tetragonal scheelite BiVO4 was studied in PBE, where its optical dielectric constant equals 6.95.
Within r2SCAN+rVV10, a (10-12) slab of Cd2 Se1 Te1 (P3m1) (terminated by a half-occupied layer of Cd over Te, from the bulk band edges) is found to have a conduction band minimum below the vacuum level of 4.90 eV.
Co4SbAs3 (Pm) was studied in r²SCAN, where its saturation magnetization equals 0.004 T and its P(E_F) equals -1 %.
Cd1 Li1 Na1 O2 (P3m1) was studied in r²SCAN, where its bulk modulus B_0 equals 71 GPa.
Within PBEsol, Hg2 Se3 Te1 Zn2 (Cm) (biaxially strained by -2.4% in the (001) plane) is found to have an average volume per atom of 26.3 Å³ per atom.
Ir2 Mg1 Sc3 (P4/mmm) was studied in r²SCAN, where its DOS at E_F with SOC equals 0.38 per eV per atom and its cohesive energy with SOC equals 5.20 eV/atom.
Within optB88-vdW, Si4CSn2Ge (P1) (remark: doubtful: it includes the strain energy of another functional's geometry) is found to have a ΔE_f of 0.34 eV/atom.
Within LDA, LaScAl4 (F-43m) (1 + 1 superlattice) is found to have a ΔE_f of -0.45 eV/atom.
Within r²SCAN, RuB2-type OsB2 is found to have an average Bader volume of Os of 14.0 Å3 and an average Bader volume of B of 6.7 Å3.
A native P interstitial in CuPt-ordered In2AsP (R3m) was studied in r2SCAN+rVV10 with HSE06 band edges, where its E_ZPL (electron capture, initial charge +1) equals 0.59 eV, its reorganization energy for electron capture by the q = +1 defect equals 1.07 eV, its mean phonon energy ħω for electron capture at q = +1 equals 15 meV, its Huang–Rhys factor S (lower bound, electron capture, q = +1) equals 72.2 and its classical energy barrier to non-radiative electron capture by the defect in charge state +1 equals 0.05 eV.
Within PBEsol, As2 Ba3 Sb2 Sr1 Zn2 (Pm) is found to have a Hill shear modulus of 13.48 GPa, a Young's modulus E in the Hill approximation of 34.85 GPa, a highest Γ-point phonon frequency of the simulation cell of 255.7 cm^-1, a Ba2ZnAsSb–Sr2ZnAsSb mixing energy (P21/m endmembers as reference) of 3.424 meV/atom, a Poisson's ratio (Voigt–Reuss–Hill average) of 0.292 and a longitudinal sound velocity v_l (polycrystalline) of 2.973 km s⁻¹.
C6H11O5N (P1) was studied in r2SCAN+rVV10, where its n(C 2p) per atom summed over filled states equals 2.5, its mean energy of the filled carbon 2p states measured from the valence band edge equals -5.27 eV, its n(H 1s) per atom summed over filled states equals 0.6, its mean energy of the filled hydrogen 1s states measured from the valence band edge equals -5.78 eV, its n(O 2p) per atom summed over filled states equals 4.8 and its mean energy of the filled oxygen 2p states measured from the valence band edge equals -3.15 eV.
Si1 V5 (R-3m) (with the lattice vectors of Ti5Si) was studied in r²SCAN (remark: doubtful: a control may not isolate what it is meant to, or may not be quite as described), where its lowest zone-center optical phonon frequency (negative if imaginary) equals 87.80 cm^-1.
Within r2SCAN+U, Fe2 Na3 O6 Sb1 (C2/m) is found to have an average volume per atom of 11.4 Å³ per atom. In experiments on it, the volume is 11.28 Å³/atom (298 K, diffraction).
Within HSE06, La4 S3 Se1 (Cmmm) is found to have a theoretical energy band gap of 0.00 eV.
Al2 Au3 (Pnma) was studied in r²SCAN, where its ε_1 at 633 nm equals -14 and its imaginary permittivity ε″ at 633 nm equals 29.
Bi2 O3 (Fd-3m) was studied in r2SCAN+rVV10, where its average volume per atom equals 17.5 Å³ per atom. Measurements on Bi2 O3 (P-421c) find a volume of 16.91 Å³/atom (diffraction).
Within r²SCAN, Ba4 Lu1 O12 Re2 (R-3m) is found to have an rms thermal displacement of Ba atoms parallel to c at 298 K of 0.091 Å, an rms vibrational amplitude of barium in a direction perpendicular to c at 298 K of 0.087 Å, an rms thermal displacement of Lu atoms parallel to c at 298 K of 0.061 Å, an rms vibrational amplitude of lutetium in a direction perpendicular to c at 298 K of 0.060 Å, an rms thermal displacement of Re atoms parallel to c at 298 K of 0.059 Å and an rms vibrational amplitude of rhenium in a direction perpendicular to c at 298 K of 0.058 Å.
Within r²SCAN, Zr3Ti (P63/mmc) is found to have a n(Zr 4d) per atom summed over filled states of 3.2, a zirconium 4d band centre (filled states only, Fermi level at zero) of -1.59 eV, a n(Ti 3d) per atom summed over filled states of 2.7 and a titanium 3d band centre (filled states only, Fermi level at zero) of -1.31 eV.
Cu1 Hf1 In1 Ni1 (F-43m) (biaxially strained by -3% in the (001) plane, cell otherwise fixed) was studied in optB86b-vdW, where its electronic DOS in a window of about ±0.2 eV centered on the Fermi energy equals 0.397 states/eV per atom, its mean Fermi velocity ⟨v_F⟩ equals 4.423 10⁵ m/s, its strain-induced change in total energy equals 29.40 meV/atom and its mean in-plane normal stress in the tension-positive convention equals -10.78 GPa.
As2 Mg2 Zn1 (P3m1) was studied in r²SCAN, where its distance to the convex hull equals 9 meV/atom, its E_coh equals 2.73 eV/atom and its density equals 4.38 g cm⁻³.
Within r²SCAN, MgMnAu4 (P4/mmm) is found to have a minimum Au–Au interatomic distance of 2.78 Å, a Mn–Au nearest-neighbor distance of 2.80 Å and a Mg–Au nearest-neighbor distance of 2.82 Å.
Within r2SCAN+rVV10, a (001) slab of chalcopyrite CdSnSb2 (terminated by a half-occupied layer of Sb over CdSn) is found to have a surface relaxation Δz of the outer Sb atoms (relative to the slab center, outward positive) of 0.12 Å.
Within r²SCAN, Cr2 Eu1 Na1 O8 (I-4m2) is found to have a B/G of 2.49, a speed of longitudinal sound waves of 5.15 km s⁻¹, a S-wave velocity V_S of 2.63 km s⁻¹, an average speed of sound of 2.95 km s⁻¹, a Debye temperature T_D of 368 K and an amorphous limit of the lattice thermal conductivity of 1.0 W m⁻¹ K⁻¹.